{"compound": "Bi(TeO3)F", "space_group": "#14", "method": "r2SCAN+D4", "lowest zone-center optical phonon frequency [cm⁻¹]": 37, "maximum zone-center phonon frequency with LO-TO splitting [cm⁻¹]": 767, "lowest principal static relative permittivity": 18.97}
{"compound": "Se2S", "space_group": "C2", "method": "G0W0 with spin-orbit coupling", "calculated bandgap energy [eV]": 2.2}
{"compound": "CdS", "space_group": "#194", "method": "DFT (PBEsol)", "wavenumber of the lowest-lying optical phonon at the Brillouin zone centre (negative if imaginary) [cm⁻¹]": 58.94}
{"compound": "CsGeCl3", "space_group": "Ama2", "method": "a learned potential, harmonic, on a structure that the potential relaxed and DFT didn't", "MLIP-predicted lowest ω_opt(Γ) (< 0 if imaginary) [cm⁻¹]": -10, "highest zone-centre mode wavenumber from an ML force field neglecting LO/TO splitting [cm⁻¹]": 334, "lowest phonon frequency at cell-doubling wavevectors from a machine-learning potential (negative if imaginary) [cm⁻¹]": -14, "most negative phonon frequency (MLIP, 0 if no imaginary modes) [cm⁻¹]": -14, "highest phonon wavenumber calculated with a machine-learning force field [cm⁻¹]": 345, "lab value": "CsGeCl3 (R3m): highest zone-centre phonon 237 cm⁻¹ (powder, unpolarised Raman)"}
{"compound": "HfTiO4", "space_group": "#13", "system": "temperature: 300", "method": "Boltzmann equation in PET-MAD, on a structure that the potential relaxed and DFT didn't", "isotropic average of the lattice thermal conductivity κ_l at 300 K from MLP-based BTE calculations [W/(m K)]": 4.53, "BTE-calculated κ_latt in the direction of easiest heat flow at 300 K (ML interatomic potential) [W/(m K)]": 5.58, "lowest directional lattice thermal conductivity at 300 K from the Boltzmann transport equation with a machine-learning interatomic potential [W/(m K)]": 3.40, "MLIP-based Boltzmann-transport lattice thermal conductivity anisotropy (highest/lowest direction) at 300 K": 1.64, "average lattice thermal conductivity without isotope scattering at 300 K from the Boltzmann transport equation with a machine-learned interatomic potential [W/(m K)]": 4.54, "average phonon linewidth as a percentage of frequency at 300 K from a BTE calculation with a machine learning potential (MLP) [%]": 3.0}
{"compound": "BN", "space_group": "F-43m", "method": "HSE06 hybrid DFT", "calculated bandgap energy [eV]": 5.8, "lab value": "band gap 6.2 eV (zincblende, 298 K)"}
{"compound": "Ga2TeS2", "space_group": "#109", "method": "HSE06 hybrid DFT", "calculated smallest direct gap [eV]": 3.14}
{"compound": "BeGeF4", "space_group": "#4", "method": "r2SCAN meta-GGA", "density [g cm⁻³]": 3.26, "energy relative to the most stable decomposition products [meV atom⁻¹]": 37, "energy of cohesion [eV/atom]": 4.67}
{"compound": "CuMg2AlSe4", "space_group": "Pmn21", "method": "r2SCAN+rVV10", "magnetization M [μB/atom]": 0.0}
{"compound": "CdZnSe2", "space_group": "#115", "method": "DFT (PBEsol)", "CBM effective mass [mₑ]": 0.07}
{"compound": "Se", "space_group": "P3121", "method": "PBE+D3", "atomic volume [A^3/atom]": 26, "lab value": "volume 26.10 Å³/atom (diffraction)"}
{"compound": "Hg3Re2O8S2", "space_group": "#64", "method": "HSE06 hybrid DFT", "calculated smallest direct gap [eV]": 4.98, "bandgap calculated with spin–orbit coupling (SOC) [eV]": 4.90, "density [g cm⁻³]": 5.46, "energy relative to the most stable decomposition products [meV atom⁻¹]": -23}
{"compound": "Rb2Cr3O6", "space_group": "P-31m", "method": "r2SCAN+U", "atomic volume [A^3/atom]": 14}
{"compound": "RbSnBr3", "space_group": "#63", "method": "HSE06 hybrid DFT", "calculated smallest direct gap [eV]": 2.80}
{"compound": "Th3Pt4", "space_group": "#148", "method": "r2SCAN meta-GGA", "density [g cm⁻³]": 15.41, "energy relative to the most stable decomposition products [meV atom⁻¹]": 9, "energy of cohesion [eV/atom]": 7.10, "electronic DOS g(E_F) [per eV per atom]": 0.61}
{"compound": "TiMoN", "space_group": "#109", "method": "r2SCAN meta-GGA", "wavenumber of the lowest-lying optical phonon at the Brillouin zone centre (negative if imaginary) [cm⁻¹]": 118.7}
{"compound": "L12 NbCo3", "system": "ISPIN = 1", "method": "r2SCAN meta-GGA", "formation energy from the elements [eV/atom]": 0.0, "lab value": "NbCo3 (phase not stated): formation enthalpy -14.1 kcal/mol, or -0.153 eV/atom (298 K)"}
{"compound": "rutile TiO2", "space_group": "#136", "method": "r2SCAN meta-GGA", "calculated E_g^dir [eV]": 2.217, "lab value": "smallest direct gap 3.2 eV (rutile)"}
{"compound": "Cs2SiP2", "space_group": "#72", "method": "r2SCAN meta-GGA", "magnetization M [μB/atom]": 0.0}
{"compound": "1T-PdTe2", "method": "WC+SOC", "density of electronic states g(E) within roughly 0.2 eV on either side of the Fermi level [states/eV per atom]": 0.496, "⟨v_F⟩ [10⁵ m/s]": 6.348}
{"compound": "CsI2O5F", "space_group": "#8", "method": "DD-r2SCANH with spin-orbit coupling", "calculated bandgap energy [eV]": 5.1}
{"compound": "HoScB4", "space_group": "#191", "method": "r2SCAN meta-GGA", "r2SCAN square-wire resistivity ρ (w = 8 nm, T = 300 K) [micro-ohm cm]": 24.3}
{"compound": "InSb-IV", "space_group": "Cmcm", "method": "r2SCAN+rVV10", "density [g cm⁻³]": 7.04, "energy relative to the most stable decomposition products [meV atom⁻¹]": 136, "energy of cohesion [eV/atom]": 2.79, "electronic DOS g(E_F) [per eV per atom]": 0.32, "lab value": "InSb (F-43m): cohesive energy 523 kJ/mol, or 2.71 eV per atom (enthalpy of atomization); InSb (cubic, F-43m): density 5.775 g/cm³ (300 K)"}
{"compound": "GeCF8", "space_group": "#216", "method": "r2SCAN+D4", "density [g cm⁻³]": 2.52, "energy relative to the most stable decomposition products [meV atom⁻¹]": 23}
{"compound": "CaF2", "space_group": "#225", "method": "r2SCAN+rVV10", "formation energy from the elements [eV/atom]": -4.3, "lab value": "formation enthalpy -1228 kJ/mol (298 K)"}
{"compound": "Hg3OCl", "space_group": "C2/c", "method": "r2SCAN meta-GGA", "atomic volume [A^3/atom]": 23, "lab value": "volume 22.50 Å³/atom (diffraction)"}
{"compound": "CdHgZnTe3", "space_group": "P3m1", "method": "DFT-LDA", "formation energy from the elements [eV/atom]": -0.3}
{"compound": "NaCuH3", "space_group": "#139", "method": "isotropic Eliashberg theory in r2SCAN", "r2SCAN superconducting transition temperature from isotropic Eliashberg theory [K]": 4.7}
{"compound": "YSb3F12", "space_group": "#160", "method": "r2SCAN+D3", "density [g cm⁻³]": 4.04, "energy relative to the most stable decomposition products [meV atom⁻¹]": 66}
{"compound": "BaZn2P2", "space_group": "#139", "method": "HSE06 hybrid DFT", "calculated bandgap energy [eV]": 0.5}
{"compound": "half-Heusler TiIrSb", "space_group": "F-43m", "method": "HSE06 hybrid DFT", "calculated smallest direct gap [eV]": 2.54, "lab value": "smallest direct gap 2.4 eV (powder, diffuse reflectance)"}
{"compound": "Cs2MnBrCl4", "space_group": "#123", "system": "transition: Néel", "method": "r2SCAN+U fit to orders, mean field", "mean-field Néel temperature T_N from energy mapping [K]": 214}